DFT-HSE06 predicts that neodymium aluminum oxide (space group R-3c) (remark: 4f levels left out) has a computed least direct gap of 5.78 eV. DFT-r2SCAN predicts that the calcium copper oxide Ca<sub>7</sub>Cu<sub>17</sub>O<sub>24</sub> (space group Pm) has a computed least direct gap of 0.95 eV. DFT-HSE06 gives the sodium silver selenide NaAgSe (space group Pnma) a computed least direct gap of 0.81 eV and a computed band gap with spin-orbit coupling of 0.77 eV. In experiments on MnI2 (P-3m1), the band gap is 4.4 eV (film, 1 layer, scanning tunnelling microscopy and spectroscopy). RPBE gives CdI2-type manganese diiodide a computed least direct gap of 1.87 eV. DFT-HSE06 predicts that Rb<sub>3</sub>Sr<sub>2</sub>SbO<sub>6</sub> (space group C2/m) has a computed least direct gap of 3.86 eV, a computed band gap with spin-orbit coupling of 3.86 eV and a computed least direct gap with spin-orbit coupling of 3.86 eV. DFT-HSE06 predicts that the europium niobium fluoride EuNbF<sub>6</sub> (space group R-3m) has a computed least direct gap of 1.15 eV. DFT-HSE06 gives the lithium magnesium hafnium oxide Li<sub>2</sub>MgHfO<sub>4</sub> (space group I-4m2) a computed least direct gap of 5.45 eV and a computed band gap with spin-orbit coupling of 5.25 eV. DFT-HSE06 gives the beryllium aluminum boride BeAlB (space group F-43m) a computed least direct gap of 2.94 eV.